crystal  space group  method  result  experiment
Ba2Ag15Ga2  R-3m  r2SCAN  interband ε_2 at 3 eV 4.3; interband ε_2 at 5 eV 4.4  -
tetragonal Au2HfIn  No. 123  PBEsol  average volume per atom 19.1 Å3/atom  Au2HfIn (Fm-3m): volume 17.28 Å³/atom (diffraction)
cotunnite-type barium hydride  -  HSE06  ε_∞ 3.89; index of refraction 1.97; Δn 0.033; reflectance R (hν < E_g) 0.107; electronic polarizability 6.50 Å³ per formula unit  -
HfNi14Si  P4/mmm  r2SCAN  density 9.66 g/cm^3; ΔE vs. competing phases 81 meV atom⁻¹; cohesive energy E_c 4.91 eV/atom; density of states at the Fermi level 1.21 per eV per atom  -